Simulation summary

compound  space group  system  measured  method  remark  result
Cr2YNaO8  I-4m2, tetragonal  -  -  DFT (r2SCAN)  -  elastic constant (C11) 158 GPa; elastic constant (C12) 27.7 GPa; elastic constant (C13) 51.3 GPa; elastic constant (C33) 219 GPa; elastic constant (C44) 33.8 GPa; elastic constant (C66) 9.4 GPa
SrZnO2  R-3m  -2.4% biaxial strain in the (0001) plane  SrZnO2 (Pnma): band gap 3.95 eV (nanostructure, optical absorption edge)  hybrid DFT (HSE06)  -  calculated band gap 3.84 eV
Zn5Se4S  R3m, rhombohedral  -  -  DFT (r2SCAN)  -  strongest infrared line 210 cm-1; strongest infrared line's intensity 588 km/mol; total infrared intensity 1967 km/mol; highest polar longitudinal frequency 328 cm-1
Ca6SeTeS4  C2, monoclinic  -  -  PET-OMat-S (machine-learned potential)  -  energy of formation -2.02 eV per atom
AlLuO3  Imma, orthorhombic  -  -  DFT (r2SCAN)  -  electrons per atom (filled shells, O 2p) 5.1; band centre from the valence band top (filled shells, O 2p) -2.35 eV
ScRu2P2  I4/mmm  neutral Sc vacancy, 25-atom cell, from the pure elements  -  PET-OMat-S (machine-learned potential)  -  defect formation energy 2.92 eV
AlCu2BiSe4  I-42m, tetragonal  -  -  hybrid DFT (HSE06)  -  electronic permittivity 8.55; refractive index 2.92; birefringence 0.270; reflectance below the gap 0.240; electronic polarisability 33.0 Å³ per formula unit
cubic CoAl(110)/cubic ThN(100)  -  -  -  r2SCAN+rVV10  -  work of separation 2.51 J/m²; shortest distance across 2.73 Å; contact potential 2.76 eV
C4H3N5O3  P2_1/c, monoclinic  -  -  r2SCAN+rVV10  -  distance to the next valence band 0.00 eV
In4NAs2Bi  I-4  -  -  SevenNet-l3i5 (machine-learned potential)  -  shear modulus (Hill average) 15.97 GPa; Young's modulus (Hill average) 42.42 GPa; elastic constant C11 56.59 GPa; elastic constant C12 32.58 GPa; elastic constant C13 33.99 GPa; elastic constant C33 55.73 GPa
ZnNa2AsH  P2_1/m, monoclinic  -  -  r2SCAN shifted to the HSE06 gap  -  calculated onset above band gap 0.25 eV; onset of direct absorption at 10 per μm 2.95 eV; direct absorption at 589 nm 0.23 per μm; efficiency of an ideal solar cell 0.5 μm thick by direct absorption 16.5 %
K3Nd(C2O4)3·3H2O  P-1, triclinic  -  -  r2SCAN+rVV10  -  elastic constant (C45) 1.0 GPa; elastic constant (C46) 3.3 GPa; elastic constant (C56) 3.8 GPa
PdCaF6  R-3, rhombohedral  calculated at 300 K  -  DFT (r2SCAN)  -  lattice thermal conductivity within one 100 nm grain (a) 1.4 W/(m K); lattice thermal conductivity within one 100 nm grain (b) 1.4 W/(m K); lattice thermal conductivity within one 100 nm grain (c) 1.8 W/(m K)
MgSrSb2  Pnma, orthorhombic  -  -  r2SCAN+rVV10  -  energy of formation -0.87 eV per atom
BeNa2F4  P2_1/c, monoclinic  hole carriers  -  HSE06+SOC  The holes are so heavy that they may hop rather than move in bands, which the calculation assumes  Seebeck coefficient at 600 K (doping 1e+18 per cm³) 911 μV/K; Seebeck coefficient at 600 K (doping 1e+19 per cm³) 713 μV/K; Seebeck coefficient at 600 K (doping 1e+20 per cm³) 515 μV/K; Seebeck coefficient at 600 K (doping 1e+21 per cm³) 316 μV/K
γ2-Al8Mn5  -  -  -  DFT (r2SCAN)  -  net moment 0.28 μB per atom
C5H5ClIN  P2_1/m, monoclinic  -2.25% uniaxial strain parallel to [001]  unstrained C5H5ClIN (P21/m): volume 14.63 Å³/atom (295 K, diffraction)  r2SCAN+D4  -  volume 14.0 Å³ per atom
MoSi2-type PdTi2  -  -  -  hybrid DFT (HSE06)  -  lowest optical phonon at the zone centre (negative if imaginary) 150.1 cm⁻¹
CdI2-type HfSe2  -  -  a = 3.748 Å (CdI2 type), density 7.46 g/cm³  r2SCAN+D3(BJ)  -  lattice constant a 3.751 Å; lattice constant c 6.209 Å; density 7.385 g/cm³; mean distance to the nearest neighbour 2.667 Å; mean distance from Se to its 3 nearest neighbours 2.667 Å
MoMn2Ge  I4/mmm, tetragonal  -  -  DFT (r2SCAN)  -  volume 14.2 Å³ per atom
Cr2PbBaO5  P2, monoclinic  -  -  r2SCAN+U  -  net moment 0.00 μB per atom
BaSr2CuF8  P-1  -  -  DFT (r2SCAN)  -  rms displacement at 298 K (Ba, a) 0.092 Å; rms displacement at 298 K (Ba, b) 0.097 Å; rms displacement at 298 K (Ba, c) 0.106 Å; rms displacement at 298 K (Sr, a) 0.094 Å; rms displacement at 298 K (Sr, b) 0.103 Å; rms displacement at 298 K (Sr, c) 0.095 Å
La2GeB2O8  Pbcn  -  -  r2SCAN+SOC  -  valence spin splitting 0.00 meV; valence spin splitting coefficient α 0.00 eV Å; conduction spin splitting 0.00 meV; conduction spin splitting coefficient α 0.00 eV Å
Ni3Lu2Si5  Ibam, orthorhombic  -  -  DFT (r2SCAN)  -  interband ε2 (0.5 eV) 60; interband ε2 (0.75 eV) 46; interband ε2 (1 eV) 36; interband ε2 (1.25 eV) 27; interband ε2 (1.5 eV) 21; interband ε2 (2 eV) 17
TaCaCsS4  P2_1/m, monoclinic  -  -  r2SCAN+rVV10  -  electrons per atom (filled shells, Cs 5p) 6.0; band centre from the valence band top (filled shells, Cs 5p) -7.27 eV; electrons per atom (filled shells, Ta 5d) 3.7; electrons per atom (filled shells, S 3p) 4.8; band centre from the valence band top (filled shells, S 3p) -1.63 eV
Zn3BeO4  I-42m  at 600 K  -  DFT (r2SCAN)  -  lattice thermal conductivity within one 100 nm grain (a) 6.3 W/(m K); lattice thermal conductivity within one 100 nm grain (b) 6.3 W/(m K); lattice thermal conductivity within one 100 nm grain (c) 5.4 W/(m K)
Hf2TiTe2  I4/mmm  -  -  r2SCAN+D4  the magnetic order is undecided  largest atomic moment 1.19 μB; magnetisation 0.00 T; size of the spin polarisation at Fermi level 0.00 %
GeRuS  Pmn2_1, orthorhombic  -  -  DFT (r2SCAN)  signs depend on the cell's orientation  electrons' part of the Pockels coefficient (r33) 3.39 pm/V; electrons' part of the Pockels coefficient (r51) 1.01 pm/V; electrons' part of the Pockels coefficient (r13) 1.28 pm/V; electrons' part of the Pockels coefficient (r23) -0.01 pm/V; electrons' part of the Pockels coefficient (r42) -0.01 pm/V
ZrSeHI  -  sheet  -  vdW-DF-cx  doubtful  electron affinity 2.67 eV
InPd14Te  P4/mmm, tetragonal  -  -  DFT (r2SCAN)  -  field gradient Vzz (In) -2.19 ×10²¹ V/m²; field gradient's asymmetry (In) 0.00; quadrupole coupling size (In) 40.9 MHz; highest NQR line (In) 6.82 MHz; field gradient Vzz (Te) -4.71 ×10²¹ V/m²; field gradient's asymmetry (Te) 0.00
AuGeP2O8  C2/m, monoclinic  -  -  DFT (r2SCAN)  -  Neel temperature 18 K; mean field temperature 42 K; Curie Weiss temperature -43 K
RuAg2Br4F2  C2/m, monoclinic  -  -  r2SCAN+rVV10  -  hole mass (along b) 1.4 m_e; hole mass (at 13° from the normal to the bc plane) 5.8 m_e; hole mass (at 13° from c) 29 m_e